We ran r2SCAN with HSE06 band edges on Li on Ca's site in Ca2Sb2O7 (Imma) (site 4a at 0 0 0) (remark: further charges may be stable) and found that its photoluminescence linewidth at 300 K for recombination of a conduction-band electron with the defect in charge state 0 is 0.71 eV. When the point defect Fe_i in m-zirconium oxide is calculated with r2SCAN with HSE06 band edges (remark: further charges may be stable), the (4+/3+) level's depth below the conduction band minimum is 4.56 eV, the (3+/2+) level relative to the valence band maximum is 2.17 eV, the (3+/2+) level's depth below the conduction band minimum is 3.04 eV, the (2+/+) level relative to the valence band maximum is 3.29 eV and the (2+/+) level's depth below the conduction band minimum is 1.91 eV. We ran DFT-r2SCAN on CoGa2Pt9 (P4/mmm) and found that its partial DOS of Co 3d states at EF per eV and Co atom is 0.42, its partial DOS of Pt 5d states at EF per eV and Pt atom is 0.79, its partial DOS of Ga 4s states at EF per eV and Ga atom is 0.10 and its partial DOS of Ga 4p states at EF per eV and Ga atom is 0.094. We ran DFT-r2SCAN on MgRuSi (Pnma) and found that its rigidity modulus is 63.3 GPa, its Young's modulus of elasticity is 166 GPa, its Poisson coefficient is 0.31, its volumetric mass density is 5.55 g/cc, its K is 144 GPa and its elastic anisotropy index Aᵁ is 0.25. We ran r2SCAN with HSE06 band edges on Li on Ca's site in Ca2GeSiN4 (I-4) (site 2a at 0 0 0) (remark: further charges may be stable) and found that its N_unpaired (q = 0) is 1 and its N_unpaired (q = -1) is 0.00. We ran DFT-r2SCAN on the (0001) surface of CoRu7 (P-6m2) (remark: on the CoRu3 side of (0001), next to Co and Ru) and found that its activation barrier Ea for N2(ads) dissociation calculated with the r2SCAN functional is 1.43 eV, its dissociative adsorption barrier of gas-phase N2 (r2SCAN) is 0.71 eV, its N2 dissociated-state energy with the fragments next to each other (r2SCAN meta-GGA) is -0.17 eV and its r2SCAN transition-state energy for N2 dissociation is 0.714 eV. When La4Pd3Rh (P-1) (P1 order with 50% unlike pairs) is calculated with mBEEF (remark: doubtful: it includes the strain energy of another functional's geometry), the total-energy difference E − E(ordered Cm) is -2.954 meV atom⁻¹. When Ir2Mg6Pd (P-3m1) is calculated with DFT-r2SCAN, the ratio of absorption cross-section to particle volume for a small sphere suspended in water at wavelengths of 400 to 700 nm is 21 μm²/μm³ and the ratio of absorption cross-section to particle volume for a small sphere suspended in water at wavelengths of 700 to 1350 nm is 5.1 μm²/μm³. When Cu2Cr3NbS8 (R-3m) is calculated with SevenNet-0 (machine-learned potential), the polycrystalline shear modulus in the Voigt-Reuss-Hill approximation is 32.42 GPa, the polycrystalline Young's modulus (Hill) is 87.00 GPa, the C11 is 143.3 GPa, the C12 is 74.58 GPa, the C13 is 65.64 GPa and the C33 is 129.3 GPa. When Ca5FGe3 (I4/mcm) is calculated with DFT-r2SCAN, the partial DOS of Ca 3d states at EF per eV and Ca atom is 0.27, the partial DOS of Ge 4s states at EF per eV and Ge atom is 0.002, the partial DOS of Ge 4p states at EF per eV and Ge atom is 0.75 and the partial DOS of F 2p states at EF per eV and F atom is 0.008. When Ba2Ga7Pt12 (P-6) is calculated with DFT-r2SCAN, the enthalpy of formation is -0.70 eV/atom. When the (1110) surface of Be5Te3Se2 (I-4m2) (ending in Be5Te3Se2 over Be5Te3Se2) is calculated with DFT-r2SCAN, the depth of empty surface states below the conduction band minimum is 0.27 eV and the azimuthally averaged tensile surface stress is 0.5 N/m. When bismuth oxyselenide (I4/mmm) (pressurized to 2.5 GPa) is calculated with PET-OMAD-S (machine-learned potential), the V/N is 17.7 Å³ per atom. When Bi2O2Se (I4/mmm) at ambient pressure is measured, the volume is 18.49 Å³/atom (diffraction). We ran MGGAC on CuZn2 (P4/nmm) ((001) biaxial strain, ε = -3.6%) and found that its density of states N(E) averaged over approximately EF ± 0.2 eV is 0.207 states/eV per atom. When MgN2Zr (I41/amd) is calculated with perturbation theory (r2SCAN), the ε∞ (AMSET input) is 8.0. When Ag2Sn2Sr (I4/mmm) is calculated with DFT-r2SCAN, the spectral width of the indefinite-permittivity range is 0.00 eV and the average imaginary part of the interband relative permittivity (800–2500 nm) is 25.